[hybrid HSE06, Reuss's bound at 300 K] FeN [F-43m, No. 216]: HSE06 bulk modulus (Reuss average) at 300 K = 176.3 GPa [observed: FeN (P63/mmc): bulk modulus = 198 GPa (synchrotron powder XRD in a diamond anvil cell)]